DFT results

r2SCAN predicts that BaTiN2 (barium titanium nitride) (P4/nmm, no. 129) has a lattice constant a of 3.985 Å and a lattice constant c of 8.040 Å.
r2SCAN predicts that In5P2As2Sb (Cm) (+1.6% uniaxial strain along [100]) has a lattice constant a of 14.57 Å, a lattice constant b of 4.318 Å, a lattice constant c of 10.60 Å, a density of 5.234 g/cm³, a mean distance to the nearest neighbour of 2.613 Å and a shortest distance from P to its first shell of neighbours of 2.575 Å.
r2SCAN gives Sr3CuAg2As3 (strontium copper silver arsenide) (R32, no. 155) (4 GPa) a lattice constant a of 7.498 Å, a lattice constant c of 12.70 Å, a density of 6.179 g/cm³, a mean distance to the nearest neighbour of 2.697 Å, a shortest distance from Ag to its first shell of neighbours of 2.566 Å and a longest distance from Ag to its first shell of neighbours of 2.566 Å.
r2SCAN predicts that In4Al2NAs5 (P3m1) (-1% biaxial strain in the (0001) plane) has a lattice constant a of 4.046 Å, a lattice constant c of 20.19 Å, a density of 5.231 g/cm³, a mean distance to the nearest neighbour of 2.400 Å, a shortest distance from In to its first shell of neighbours of 2.397 Å and a longest distance from In to its first shell of neighbours of 2.643 Å.
r2SCAN predicts that HfZrSn intermetallic (P31m, no. 157) has a lattice constant a of 7.739 Å and a lattice constant c of 3.917 Å.
r2SCAN+rVV10 predicts that osmium (P6_3/mmc, no. 194) has a lattice constant a of 2.731 Å and a lattice constant c of 4.308 Å. When it is measured, a = 2.735, c = 4.319 Å (hcp, 298 K).
rVV10 predicts that C12H10P2Te2 (P1, no. 1) (6 GPa) has a lattice constant a of 3.892 Å, a lattice constant b of 8.975 Å, a lattice constant c of 9.112 Å, a density of 2.886 g/cm³, a mean distance to the nearest neighbour of 1.301 Å and a shortest distance from Te to its first shell of neighbours of 2.128 Å.
r2SCAN predicts that ZrTaCoNi3 intermetallic (R3m, no. 160) has a lattice constant a of 4.794 Å, a lattice constant c of 11.85 Å, a density of 10.71 g/cm³ and a mean distance to the nearest neighbour of 2.528 Å.
r2SCAN gives hexagonal-diamond germanium (P6_3/mmc, no. 194) (uniaxially strained by -2% along [1-100]) a lattice constant a of 3.941 Å, a lattice constant c of 6.613 Å, a density of 5.357 g/cm³, a mean distance to the nearest neighbour of 2.428 Å, a shortest distance from Ge to its first shell of neighbours of 2.428 Å and a longest distance from Ge to its first shell of neighbours of 2.466 Å. When Ge (P63/mmc) is measured, a = 3.986, c = 6.577 Å (nanostructure, synchrotron X-ray diffraction). When unstrained Ge (Fd-3m) is measured, the density is 5.323 g/cm³ (at STP).
PBEsol gives Cd5S2Se2Te (C2/m) a lattice constant a of 13.21 Å, a lattice constant b of 3.954 Å, a lattice constant c of 9.820 Å, a density of 6.806 g/cm³, a mean distance to the nearest neighbour of 2.708 Å and a β of the conventional cell of 119.8 °.
r2SCAN+rVV10 predicts that Si7C5Ge2 (R3m) (at 4 GPa) has a lattice constant a of 3.001 Å, a lattice constant c of 68.25 Å, a density of 3.761 g/cm³, a mean distance to the nearest neighbour of 1.942 Å, a shortest distance from C to its first shell of neighbours of 1.841 Å and a longest distance from C to its first shell of neighbours of 1.901 Å.
r2SCANh gives GdRh2 (Fd-3m) a lattice constant a of 7.509 Å. When it is measured, a = 7.514 Å (MgCu2 type, Gd-rich sample).